When MgO4V2 (I4_1/amd, No. 141) (under an applied pressure of 5 GPa) is calculated with DFT-r2SCAN, the largest spin moment on one atom is 1.740 μB. As measured, MgO4V2 (I41/amd) at ambient pressure has an ordered moment of 0.7 μB (for V, neutron diffraction).
When C18H4Cl4As4S4 (P-1, No. 2) (+3% uniaxial strain parallel to [001]) is calculated with r2SCAN+D3(BJ), the energy relative to the unstrained cell is 1.581 meV/atom and the uniaxial stress, positive in tension is 1.123 GPa.